Calculated properties

Calculations on R-3m La2GeI2(0001) on P63/mmc WSe2(0001) with r²SCAN+rVV10 yield an interfacial work of separation of 0.237 J/m^2, a shortest interatomic distance across the interface of 3.69 Å and a dipole potential step across the interface of -0.0415 eV.
Calculations on Ta7Ru6B8 (P6/m) with r2SCAN yield a D(E$_{F}$) of 0.43 per eV per atom.
With PET-OMat-S (machine-learned potential), we obtain for yttrium ruthenium antimonide (YRu$_{2}$Sb$_{2}$) (I4/mmm) a heat of formation of -0.3 eV per atom.
With r2SCAN, we obtain for O$_{7}$P$_{2}$Ru (P-1) (at T = 600 K) a size of cubic forces relative to harmonic forces in per cent for classical thermal motion of 18, a percentage share of four-phonon interactions in the scattering of heat-conducting phonons of 25 and a tunnelling contribution as a percentage of thermal conductivity of 14.
With HSE06, we obtain for lithium iron oxide (Li$_{7}$Fe$_{5}$O$_{12}$) (C2) a largest absolute integrated magnetization in any Fe atomic sphere of 4.01 μ_B and a largest absolute integrated magnetization in any O atomic sphere of 0.30 μ_B.
With r²SCAN+rVV10 shifted to the HSE06 gap, we obtain for terbium dysprosium iodide (TbDyI$_{6}$) (C2) (remark: 4f levels left out) a direct absorption onset at α = 1 μm⁻¹ of 3.94 eV, a theoretical E$_{onset}$ − E$_{g}$ of 0.43 eV, a direct absorption onset at α = 10 μm⁻¹ of 4.12 eV, a direct contribution to the absorption coefficient at 589 nm of 0.00 per μm and a theoretical maximum power conversion efficiency of a 0.5 μm thick solar cell from direct absorption of 0.1 %.
With DD-PBE0, we obtain for Ge$_{2}$HfO$_{8}$Ti (I-4) a theoretical band gap of 4.3 eV.
With r2SCAN, we obtain for the (001) surface of Mg9In14GeS32 (P1) a surface energy per unit area of 0.4 J/m^2.
In the lab, BiNbO4 (phase not stated) shows a band gap of 3.5 eV. With DD-r²SCANH with spin-orbit coupling, we obtain for bismuth niobium oxide (BiNbO$_{4}$) (P2/c) a theoretical band gap of 3.4 eV.
With r²SCAN + spin-orbit coupling, we obtain for the Co-Ni-Rh compound Co$_{5}$Ni$_{2}$Rh$_{2}$ (P-1) a magnetocrystalline anisotropy constant of 0.29 MJ/m³, a MAE of 0.027 meV per magnetic atom, a magnetocrystalline anisotropy field μ₀H_A of 0.51 T, a κ (magnetic hardness) of 0.42, an upper limit of the energy product of 376 kJ/m³ and a spin magnetization μ₀M of 1.43 T.
Calculations on As$_{2}$O$_{7}$SrZn (P2$_{1}$/c) with r2SCAN yield a maximum phonon wavenumber of 929 1/cm, a highest longitudinal-optic mode frequency at the Brillouin zone centre of 929 1/cm, a phonon band center of 380 1/cm, a Debye temperature θ$_{D}$ from the average phonon frequency of 730 K, a largest frequency gap in the phonon band structure of 169 1/cm and a ZPE of 70.8 meV/atom.
With r²SCAN with HSE06 band edges, we obtain for a $\mathrm{Sn_{Ga}}$ center in Ga$_{2}$O$_{7}$Si$_{2}$ (P2$_{1}$/c) a transition level ε(1+/0) measured from the VBM of 4.43 eV, a transition level ε(1+/0) measured down from the CBM of 1.40 eV, a transition level ε(0/1−) measured from the VBM of 4.47 eV and a transition level ε(0/1−) measured down from the CBM of 1.36 eV.
With r2SCAN, we obtain for MnB4 (Pnnm) a root-mean-square displacement of manganese atoms along a at 298 K of 0.043 Å, a Mn rms displacement from equilibrium along b, ⟨u_b²⟩^(1/2), at 298 K of 0.038 Å, a u$_{rms}$ of Mn along c at 298 K of 0.047 Å, a root-mean-square displacement of boron atoms along a at 298 K of 0.062 Å, a B rms displacement from equilibrium along b, ⟨u_b²⟩^(1/2), at 298 K of 0.054 Å and a u$_{rms}$ of B along c at 298 K of 0.059 Å.
With G0W0@r²SCAN, we obtain for Zn2InSbO6 (R3) a theoretical fundamental band gap from G₀W₀ of 3.60 eV.
Calculations on the Y-Ag-Al compound Y$_{3}$Ag$_{2}$Al$_{7}$ (R-3m) with r2SCAN yield a theoretical band gap of 0.0 eV.
Calculations on Cd$_{2}$KO$_{10}$P$_{3}$ (P2$_{1}$/m) with r2SCAN yield an electron occupation of the 2p subshell per oxygen atom of 5.1 and a centroid of the occupied O 2p PDOS (E$_{VBM}$ = 0) of -2.92 eV.
Calculations on BaLi$_{2}$SSeSiTe$_{2}$ (Cm) with PBEsol yield an average distance between each Se atom and its closest neighbour of 2.278 Å and an average distance between each Te atom and its closest neighbour of 2.512 Å.
Calculations on MgCdZn2Te4 (I-42m) with r2SCAN yield a lowest zone-center optical phonon frequency (negative if imaginary) of 48.83 1/cm, a mean phonon thermal conductivity κ$_{ph}$ at a temperature of 300 K of 6.649 W m-1 K-1, a lattice contribution to the thermal conductivity normal to the c axis at 300 K of 6.848 W m-1 K-1, a κ$_{L}$,c(300 K) of 6.250 W m-1 K-1 and a direction-averaged lattice contribution to the thermal conductivity at 300 K with every element isotopically pure of 6.827 W m-1 K-1.
With r2SCAN, we obtain for Ti6MnAs2 (P-62m) a bulk modulus K of 131 GPa.
Calculations on monoclinic Sc2Ag2CeS6 (C2/m) with HSE06 yield a theoretical direct gap E$_{g}$^dir of 1.92 eV and a theoretical E$_{gap}$ with SO coupling of 1.76 eV.
With LDA, we obtain for calcium arsenide (CaAs) (P-62m) a heat of formation of -1.1 eV per atom.
With rVV10, we obtain for FN$_{3}$O$_{2}$S (Cc) a lowest zone-center optical phonon frequency (negative if imaginary) of 49.44 1/cm.
Calculations on C$_{14}$H$_{14}$Br$_{2}$N$_{6}$O (P-1) with r²SCAN+rVV10 yield a convex hull distance ΔE$_{hull}$ of 280 meV/atom, a cohesive energy E$_{c}$ of 4.81 eV per atom and a density ρ of 1.86 g/cm3.
With r²SCAN+rVV10 with HSE06 band edges, we obtain for I4/mmm Ba2ZrO4(001) on Fm-3m SnTe(100) a VBO (Ba$_{2}$ZrO$_{4}$ − SnTe) of -2.37 eV and a CBO (Ba$_{2}$ZrO$_{4}$ − SnTe) of 1.98 eV.
With PBEsol, we obtain for yttrium lutetium germanide (YLuGe$_{2}$) (Pbcm) (2:2 superlattice) an average volume per atom of 21 Å3/atom.
With PET-OMat-S (machine-learned potential), we obtain for C$_{2}$CaMgN$_{4}$ (R-3m) an isotropic shear modulus μ (Hill approximation) of 20.36 GPa, a Young's modulus (Voigt–Reuss–Hill average) of 56.12 GPa, an elastic constant C$_{11}$ of 100.6 GPa, an elastic constant C$_{12}$ of 39.54 GPa, an elastic constant C$_{13}$ of 53.73 GPa and an elastic constant C$_{33}$ of 267.4 GPa.
With HSE06 + spin-orbit coupling, we obtain for n-type carriers in As$_{2}$SiTe$_{4}$ (R-3m) a Seebeck coefficient at 900 K and a carrier concentration of 1e+18 cm⁻³ of -52 μV K⁻¹, a Seebeck coefficient at 900 K and a carrier concentration of 1e+19 cm⁻³ of -63 μV K⁻¹, a Seebeck coefficient at 900 K and a carrier concentration of 1e+20 cm⁻³ of -143 μV K⁻¹ and a Seebeck coefficient at 900 K and a carrier concentration of 1e+21 cm⁻³ of -128 μV K⁻¹.
Calculations on InGa3P2As2 (Cm) with GFN1-xTB (tight binding) yield a lowest zone-center optical phonon frequency (negative if imaginary) of 45.83 1/cm.
Calculations on cesium lithium manganese telluride (CsLiMnTe$_{2}$) (I-4m2) (biaxially strained by +1.6% in the (001) plane, cell otherwise fixed) with MS-B86bl (remark: not the ground state) yield a net magnetic moment μ of 1.0 Bohr magnetons per atom.
With a dielectric-dependent hybrid + spin-orbit coupling, we obtain for La0.5Y0.5Al0.75Sc0.25O3/PbTiO3 on SrTiO3(001) (remark: this method failed a lab check: barrier for electrons) a CBO (PbTiO$_{3}$ − La$_{0.5}$Y$_{0.5}$Al$_{0.75}$Sc$_{0.25}$O$_{3}$) of -3.148 eV.
Calculations on a (011) slab of vanadium oxide (V$_{2}$O$_{3}$) (Iba2) (O termination above VO, O and 2 V, from the bulk band edges) with HSE06 yield a surface electron affinity (EA) of 2.7 eV.
As measured, GdAgGe (P-62m) has a volume of 20.92 Å³/atom (diffraction). Calculations on gadolinium silver germanide (GdAgGe) (P-62m) with vdW-DF2 yield an average volume per atom of 24 Å3/atom.